wurtzite OZn [P6₃mc, No. 186], applied [0001]–[11-20] shear of +3% / GGA-PBEsol (remark: without LO-TO splitting) / top zone-centre optical mode: 532 cm^-1; vs expt.: unstrained OZn (P63mc): highest zone-centre phonon 551.7 cm⁻¹ (single crystal, 10 K, inelastic neutron scattering)
Cu₃Nb₂O₈ [P-1, No. 2] / r²SCAN (remark: not the ground state; without LO-TO splitting) / top zone-centre optical mode: 796 cm^-1; vs expt.: highest zone-centre phonon 886 cm⁻¹ (powder, 295 K, Raman)
TiPt3Si6 [P3m1] / MACE-MPA-0 (machine-learned potential) (remark: without LO-TO splitting) / top zone-centre optical mode: 338 cm^-1
Li₂Nb₄O₁₁ [R3c, No. 161] / HSE (remark: without LO-TO splitting) / top zone-centre optical mode: 898 cm^-1
HfS₆Ti₂ [P-31m, No. 162] / rVV10 (remark: without LO-TO splitting) / top zone-centre optical mode: 332 cm^-1
Cu₂MgSc [Fm-3m, No. 225], under biaxial strain of +2% in the (111) plane, other dimensions fixed / SevenNet-l3i5 (machine-learned potential) (remark: without LO-TO splitting) / top zone-centre optical mode: 235 cm^-1
F₆GaNb [R-3, No. 148] / r²SCAN (remark: has imaginary modes; without LO-TO splitting) / top zone-centre optical mode: 659 cm^-1
Mg₁₄O₁₆VZn [Pmmm, No. 47] / r2SCAN+U (remark: without LO-TO splitting) / top zone-centre optical mode: 635 cm^-1
Al₆AsSb₅ [Pmm2, No. 25] / GGA-PBEsol (remark: without LO-TO splitting) / top zone-centre optical mode: 344 cm^-1
InMnV [I4mm, No. 107] / LDA (remark: without LO-TO splitting) / top zone-centre optical mode: 322 cm^-1
BaCa₂MgO₈Si₂ [P-3, No. 147] / r²SCAN (remark: without LO-TO splitting) / top zone-centre optical mode: 1005 cm^-1
Ag2CdSiSe4 [I-42m] / GGA-PBEsol (remark: without LO-TO splitting) / top zone-centre optical mode: 399 cm^-1
GeIn₂MgN₄ [I-42m, No. 121] / PET-OMat-S (machine-learned potential) (remark: without LO-TO splitting) / top zone-centre optical mode: 648 cm^-1
Sr4TeS3 [R-3m] / r2SCAN+rVV10 (remark: without LO-TO splitting) / top zone-centre optical mode: 264 cm^-1
Rh5Ni [P4/mmm] / GGA-PBEsol (remark: without LO-TO splitting) / top zone-centre optical mode: 258 cm^-1
HfMg₂N₄Zr [P2/m, No. 10] / r²SCAN (remark: without LO-TO splitting) / top zone-centre optical mode: 664 cm^-1